In the lab, SnS (Pnma) shows a smallest direct gap of 1.33 eV (orthorhombic layered, single crystal, 300 K, spectroscopic ellipsometry). When alpha-SnS is calculated with hybrid DFT (HSE06), the theoretical least direct gap is 1.17 eV.
Measurements on ScI3 (R-3) find a density of 4.7 g/cm³. We ran HSE06+D3 on ScI3 (R-3) and found that its theoretical least direct gap is 3.23 eV and its density is 4.96 g/cm³.
When Na2BaC2O6 (R-3) is calculated with hybrid DFT (HSE06), the theoretical least direct gap is 6.19 eV.
We ran hybrid DFT (HSE06) on HgAgSbSe3 (Cmc21) and found that its theoretical least direct gap is 1.27 eV.